DFT results

Ba3SrTa2O9 (#194) by HSE06 => volume 16.6 Å³/atom; vs expt.: volume = 16.34 Å³/atom (diffraction)